First-principles data

At the r2SCAN+rVV10 level, trigonal Ge2Sb2Se5 (P-3m1) (at a temperature of 300 K) shows a κ_L along a of 2.1 W/m-K and a lattice contribution to the b-axis thermal conductivity of 2.1 W/m-K. According to r2SCAN+U, a substitutionally disordered alloy of Lu0.25Y0.75VO3 (Pnma) has a mixing energy per atom (ΔE_mix) of 1.8 meV/atom, an Ω (regular solution model) of 0.049 eV per shared site, a net spin magnetic moment per atom of 0.40 μB/atom, a ρ of 6.21 g/cm3 and a V/V_Vegard − 1 of 0.0 %. At the r2SCAN+rVV10 level, rhombohedral platinum titanium sulfide PtTi3S8 (R-3m) shows an incompressibility of 38 GPa. According to r2SCAN+U and HSE06, monoclinic K2CoF4 (potassium tetrafluorocobaltate(II)) (C2/m) has an electronic contribution to the dielectric constant of 2.07, a phonon contribution to the static permittivity of 4.64, an index of refraction (n) of 1.44, a Δn of 0.010, a normal-incidence reflectance below the band gap of 0.033 and a high-frequency polarizability α_∞ of 6.78 Å³ per formula unit. At the r2SCAN+rVV10 level, monoclinic rubidium copper palladium sulfide Rb4CuPdS4 (C2/m) shows a volume of 26 Å^3/atom. At the r2SCAN level, monoclinic intermetallic Ti2PdZn8 (C2/m) shows an incompressibility of 113 GPa. At the r2SCAN level, trigonal intermetallic Ca2Zn6Al (P-3m1) shows a calcium 3d density of states at the Fermi energy per eV per calcium atom of 0.48, a zinc 3d density of states at the Fermi energy per eV per zinc atom of 0.008 and an aluminum 3p density of states at the Fermi energy per eV per aluminum atom of 0.47. At the r2SCAN+rVV10 level, orthorhombic La2STe2 (Cmc21) (at a temperature of 300 K) shows a median phonon mean free path for heat conduction of 17 nm, a median phonon group velocity (heat-carrying modes) of 1.5 km s⁻¹ and a median relaxation time τ of the heat carriers of 11 ps. At the r2SCAN+rVV10 level, tetragonal cesium sodium antimonide CsNaSb (I4/mmm) shows an effective mass of electrons of 0.29 m0. According to r2SCAN+rVV10, scheelite-type H4NO4Tc has an in-plane (ab) electron effective mass of 2.4 m0 and an electron effective mass along c of 11 m0. At the r2SCAN level, the V_Ca^0 defect in monoclinic intermetallic SrCa6Ir (C2/c) (at (0.15, 0.07, 0.54), Wyckoff 8f, μ_Ca at the Ca-rich limit) (remark: ends as Sr on Ca's site beside a vacancy of Sr) shows a formation energy E_f of 0.9 eV. According to r2SCAN, tetragonal intermetallic Ni8Ir (I4/mmm) has an incompressibility of 231 GPa. According to r2SCAN, orthorhombic intermetallic Sc2Ir2Ga (Immm) has a mean interband ε″ (800–2500 nm) of 29. According to r2SCAN+U, orthorhombic F5Fe4O3 (Cmcm) (at a temperature of 300 K) has a cutoff frequency for 50% of the phonon heat transport in 100 nm grains of 101 cm-1 and a cutoff frequency for 90% of the phonon heat transport in 100 nm grains of 248 cm-1. According to r2SCAN+U, monoclinic lanthanum manganese gallium oxide La2MnGaO6 (P21/c) (remark: without LO-TO splitting) has a maximum zone-center phonon frequency (no LO-TO splitting) of 691 cm-1. According to r2SCANh, Fe4Mo3O14 (I-42m) has a theoretical band gap of 0.0 eV. According to r2SCAN+U, triclinic BaCrO7P2 (P-1) has an energy above the convex hull of 1 meV/atom and a ρ of 4.15 g/cm3. According to r2SCAN+D3(BJ), tetragonal HgI (dimercury diiodide) (I4/mmm) has a volume of 36 Å^3/atom. Measurements on HgI (I4/mmm) find a volume of 35.39 Å³/atom (diffraction). At the r2SCAN level, the (001) facet of tetragonal intermetallic Y14ScIn (P4/mmm) (Y2ScIn termination above 4 Y and, on the other side, 4 Y termination above 4 Y and 4 Y) shows an averaged surface energy E_surf of 0.95 J m⁻² and an isotropic part of the mean tensile surface stress of 0.4 N/m. According to r2SCAN, LaO2 (C2/m) has a unit-cell edge length a of 6.804 Å, a b of 4.122 Å, a c of 6.676 Å, a ρ of 6.119 g/cm3, a nearest-neighbor distance averaged over all atoms of 2.101 Å and a β (conventional cell) of 97.83 deg. According to r2SCAN, tetragonal intermetallic Hf2MnPt9 (I4/mmm) (remark: not the ground state) has a net spin moment of 0.4 μB/atom. At the HSE06 level, Zn6VO4(PO4)3 (P1) shows a theoretical min. direct gap of 5.21 eV and a theoretical SOC-corrected band gap of 5.19 eV. According to r2SCAN, monoclinic intermetallic La16Co5Ir3 (Cm) has a net spin moment of 0.1 μB/atom. According to r2SCAN, the (11-20) facet of trigonal CuPSZr (P3m1) has a surface energy γ of 1.0 J m⁻². At the r2SCAN level, Ag3Te (Pm-3m) shows a N(E_F) of 0.20 per eV per atom. According to r2SCAN, monoclinic intermetallic Gd5Ru2 (C2/c) has a 5d orbital population per Gd atom (occupied states) of 2.0, a band center ε_5d − E_F of occupied Gd states of -1.73 eV, a 4f orbital population per Gd atom (occupied states) of 7.0, a band center ε_4f − E_F of occupied Gd states of -5.25 eV, a 4d orbital population per Ru atom (occupied states) of 7.5 and a band center ε_4d − E_F of occupied Ru states of -2.00 eV. At the r2SCAN with HSE06 band edges level, the Ge_Sb defect in half-Heusler NiSbY shows a charge-state transition level (0/−) referenced to the VBM of 0.02 eV and a charge-state transition level (0/−) under the CBM of 0.42 eV. According to r2SCAN, Ti4TaRu (C2/m) has a shear modulus of 65.4 GPa, an E-modulus of 172 GPa, a negative ratio of transverse to axial strain of 0.31, a ρ of 8.04 g/cm3, a bulk modulus B of 154 GPa and an elastic anisotropy index Aᵁ of 0.13. According to PBEsol+DMFT, Rh3P3I5Cl (P31m) has a theoretical band gap of 0.3 eV. According to r2SCAN, monoclinic intermetallic Mg2MnPd8 (C2/m) has an average Bader charge of Mg of 1.60 e, an average Bader charge of Mn of 0.96 e and an average Bader charge of Pd of -0.52 e. According to r2SCAN, tetragonal intermetallic Mg5AgSn4 (P4/mmm) has a spectral reflectance R(λ) at 450 nm of 79 %, a spectral reflectance R(λ) at 550 nm of 81 %, a spectral reflectance R(λ) at 633 nm of 80 % and a spectral reflectance R(λ) at 650 nm of 82 %. At the r2SCAN level, monoclinic niobium indium oxide Nb2InO6 (C2/m) (at p = 8 GPa) shows a theoretical band gap of 0.0 eV.